Computed values

## orthorhombic In$_2$Ga$_2$P$_3$Sb (space group Cmm2, #35)
PET-OMat-S (machine-learned potential) results
volume: 25.8 Å³ per atom

## orthorhombic Nb$_2$Mo$_3$O$_{14}$ (space group Pmn2$_1$, #31)
r2SCAN meta-GGA results
volume: 14.2 Å³ per atom

## hexagonal CdS (space group P6$_3$mc, #186)
DFT (PBEsol) results
volume: 24.8 Å³ per atom
measured: CdS (F-43m): volume 24.81 Å³/atom (diffraction)

## Sr2MnSbO6 (space group I4/m)
r2SCAN meta-GGA results
volume: 12.5 Å³ per atom

## rhombohedral Mg$_2$SeS (space group R-3m, #166)
r²SCAN+rVV10 results
volume: 18.9 Å³ per atom

## K2CuFe(CN)6 (space group C2/m)
r2SCAN meta-GGA results
volume: 15.6 Å³ per atom
measured: K2CuFe(CN)6 (P-1): volume 15.84 Å³/atom (diffraction)

## cubic Hf$_2$SiN$_4$ (space group Fd-3m, #227)
r2SCAN meta-GGA results
volume: 11.5 Å³ per atom

## Pb2Tm6MnS14 (space group P3)
r2SCAN meta-GGA results
volume: 21.7 Å³ per atom